DFT results

DFT-r2SCAN predicts that monoclinic potassium cadmium iridium oxide (K2Cd2IrO6) (space group C2/m) has a mean spins with what they induce (Ir) of 2.67 μB.

DFT-r2SCAN gives orthorhombic HfZr2NiIr2Al3 (space group Amm2) an electrons per atom (filled shells, Hf 5d) of 3.0, a band centre from the Fermi level (filled shells, Hf 5d) of -2.95 eV, an electrons per atom (filled shells, Zr 4d) of 3.0, a band centre from the Fermi level (filled shells, Zr 4d) of -2.77 eV, an electrons per atom (filled shells, Ni 3d) of 8.9 and a band centre from the Fermi level (filled shells, Ni 3d) of -2.32 eV.

DFT-r2SCAN predicts that PdSnS (space group P213) has a net magnetic moment of 0.00 μB/atom.

DFT-r2SCAN predicts that cubic intermetallic La4PtIn12 (space group Im-3m) has a shear modulus of 40.9 GPa, a Young's modulus of 101 GPa, a Poisson ratio of 0.23, a density of 8.01 g/cm³, a hydrostatic bulk modulus of 63.4 GPa and a universal anisotropy index of 0.01.

DFT-r2SCAN predicts that monoclinic magnesium zinc oxide (Mg2ZnO3) (space group Cc) (-2.4% equibiaxial strain in (001)) has an energy relative to the unstrained cell of 11.63 meV/atom and a mean in-plane stress, positive in tension of -6.726 GPa.

HSE06+SOC predicts that conduction electrons in trigonal Ba3TeS2 (space group P-3m1) has a Seebeck coefficient at 900 K (doping 1e+18 per cm³) of -638 μV/K, a Seebeck coefficient at 900 K (doping 1e+19 per cm³) of -440 μV/K, a Seebeck coefficient at 900 K (doping 1e+20 per cm³) of -247 μV/K and a Seebeck coefficient at 900 K (doping 1e+21 per cm³) of -83 μV/K.

MACE-MPA-0 (machine-learned potential) predicts that Ga2SeTe2 (space group Imm2) has a bulk modulus of 27 GPa. In experiments on Ga2SeTe2 (defect zincblende, aperiodic 2D vacancy structures, F-43m), the bulk modulus is 38 GPa (powder, 300 K, high-pressure X-ray diffraction in diamond anvil cell).

r²SCAN+D3(BJ) gives monoclinic TaWSe3S (space group Pm) (+0.75% equibiaxial strain in (001)) a lowest optical phonon at the zone centre (negative if imaginary) of 61.28 cm⁻¹.

DFT-r2SCAN predicts that rhombohedral intermetallic Ba2Ag6ZnSn (space group R-3m) has a states at Fermi level with spin-orbit coupling of 0.33 per eV per atom.

r²SCAN shifted to the HSE06 gap gives Li4Sc3PuSe8 (space group R-3m) a refractive index at long wavelengths of 2.62, an electronic permittivity of 6.85, a refractive index at 589 nm of 2.77, a birefringence at long wavelengths of 0.240, a birefringence at 589 nm of 0.388 and an onset of direct absorption at 1 per μm of 1.76 eV.

DFT-r2SCAN gives orthorhombic Mg2GaPN4(110) (space group Pmn21) (terminated by Ga over N) a surface energy of 1.48 J/m2.

DFT-r2SCAN predicts that the (1-10) surface of CaH4As2O8 (space group P-1) (ending in H over O) has a filled surface states above valence top of 0.47 eV and a tensile surface stress averaged over directions of -0.1 N/m.

DFT-r2SCAN predicts that orthorhombic vanadium manganese arsenide (VMnAs) (space group Pnma) has a mean Bader charge (V) of 1.01 e, a mean Bader charge (Mn) of 0.41 e and a mean Bader charge (As) of -1.42 e.

DFT-r2SCAN gives Sr2NiCu3Ge4 (space group P-4m2) a resistivity times mean free path along worst axis of 37.8 ×10⁻¹⁶ Ω m².

DFT-r2SCAN gives orthorhombic calcium gold antimonide (Ca2Au3Sb) (space group Pmm2) a permittivity at 633 nm (ε1) of -0.07 and a permittivity at 633 nm (ε2) of 14.

r²SCAN+rVV10 gives Rb2Li2PuSe4 (space group C2/m) a largest spin moment within a sphere of 4.22 μB.

DFT-PBEsol predicts that monoclinic intermetallic Ag5Al3(100) (space group C2/m) (9.2 Å thick film) has a density of states within about 0.2 eV of the Fermi level of 0.338 states/eV per atom.

DFT-r2SCAN gives orthorhombic strontium tantalum oxide (Sr4Ta2O9) (space group Pbcn) an electron density of states mass of 0.69 m_e, an effective density of conduction states at 300 K of 1.5e+19 per cm³, a distance to the next conduction band of 0.26 eV, a hole mass of 14 m_e, a hole density of states mass of 8.2 m_e and an effective density of valence states at 300 K of 5.9e+20 per cm³.

DFT-r2SCAN gives tetragonal intermetallic TiIr2Pt (space group P4/mmm) an elastic constant (C11) of 502 GPa, an elastic constant (C12) of 189 GPa, an elastic constant (C13) of 218 GPa, an elastic constant (C33) of 478 GPa, an elastic constant (C44) of 237 GPa and an elastic constant (C66) of 226 GPa.

DFT-r2SCAN predicts that Sb substituting for Sn (next to 6 Se) in Sn2Ge3SSe4 (space group Cm) (1 in 6) has a calculated gap between filled and empty levels of 0.000 eV.

r²SCAN with HSE06 band edges predicts that P replacing S (P_{S}) in hexagonal sodium magnesium sulfide (Na6MgS4) (space group P63mc) (Wyckoff position 2b at (1/3, 2/3, 0.06)) has an emission width at 300 K (hole capture at charge -1) of 0.45 eV.

DFT (LDA) predicts that B1 PbSe has an isotropic shear modulus of 30.5 GPa, an isotropic Young's modulus of 77.9 GPa, an isotropic Poisson's ratio of 0.276, an elastic constant C11 of 151 GPa, an elastic constant C12 of 11.3 GPa and an elastic constant C13 of 11.3 GPa. Experiment gives it a shear modulus of 25.3 GPa (300 K, from measured sound speeds, ultrasonic pulse-echo), a Young's modulus of 64.3 GPa (polycrystal, PECS sintered, resonant ultrasound spectroscopy), a Poisson's ratio of 0.291 (isotropic average of measured elastic constants), a C11 of 117.8 GPa (cubic, single crystal, 298 K) and a C12 of 19 GPa (300 K).

AM05 gives trigonal tantalum vanadium carbide (Ta5VC3) (space group P3m1) (remark: doubtful: it includes the strain energy of another functional's geometry) a formation energy of -0.60 eV/atom.

r²SCAN+rVV10 predicts that Al₀.₅₄Hf₀.₄₆O₀.₇₉N₀.₆₂ glass (remark: a learned potential made the glass; this method failed its lab check; its conductivities tend to be low) has a Allen-Feldman thermal conductivity (100 K) of 0.347 W/(m K), a Allen-Feldman thermal conductivity (150 K) of 0.513 W/(m K), a Allen-Feldman thermal conductivity (200 K) of 0.651 W/(m K), a Allen-Feldman thermal conductivity (250 K) of 0.758 W/(m K), a Allen-Feldman thermal conductivity (400 K) of 0.943 W/(m K) and a Allen-Feldman thermal conductivity (500 K) of 1.00 W/(m K).

DFT-r2SCAN predicts that Hf6O11(CO3) (space group P-1) has a volume of 11.5 Å³/atom.

DFT-r2SCAN gives monoclinic InB5O8(OH)2 (space group C2) a mean on site force constant (In) of 243 N/m, a mean on site force constant (H) of 143 N/m, a mean on site force constant (B) of 516 N/m and a mean on site force constant (O) of 430 N/m.

r²SCAN with HSE06 band edges predicts that O replacing N (O_{N}) in monoclinic gallium aluminum nitride (GaAl2N3) (space group Cm) (2a site at (0.18, 0, 0.48)) (remark: further charges may be stable) has a unpaired electrons (charge +1) of 0.00 and a unpaired electrons (charge 0) of 1.

r²SCAN+rVV10 predicts that C18H20N2O4S2 (space group P-1) has a field gradient Vzz (N) of -8.96 ×10²¹ V/m², a field gradient's asymmetry (N) of 0.28, a quadrupole coupling size (N) of 4.43 MHz, a highest NQR line (N) of 3.63 MHz, a field gradient Vzz (S) of -1.52 ×10²¹ V/m² and a field gradient's asymmetry (S) of 0.15.

DFT-r2SCAN predicts that rhombohedral Rb2CrTe3O12 (space group R-3m) has an electrons per atom (filled shells, Rb 4p) of 6.0, a band centre from the valence band top (filled shells, Rb 4p) of -9.28 eV, an electrons per atom (filled shells, Cr 3d) of 3.9, a band centre from the valence band top (filled shells, Cr 3d) of -3.10 eV, an electrons per atom (filled shells, Te 5s) of 0.7 and a band centre from the valence band top (filled shells, Te 5s) of -10.74 eV.

DFT-HSE06 gives Al on Sn's site in Cu2ZnSnSe3S (space group P1) a transition level above valence band (0/-1) of 0.03 eV and a transition level below conduction band (0/-1) of 0.87 eV.

DFT-HSE06 gives MgHg2Zn2Te5 (space group F222) a lattice constant a of 6.359 Å, a lattice constant b of 6.358 Å, a lattice constant c of 32.05 Å, a density of 6.121 g/cm³ and a mean distance to the nearest neighbour of 2.737 Å.

r²SCAN+U gives AgNiAuF6 (space group P-31c) an electron density of states mass of 15 m_e, an effective density of conduction states at 300 K of 1.4e+21 per cm³, a distance to the next conduction band of its spin of 0.11 eV, a hole mass of 6.9 m_e, a hole density of states mass of 12 m_e and an effective density of valence states at 300 K of 1.1e+21 per cm³.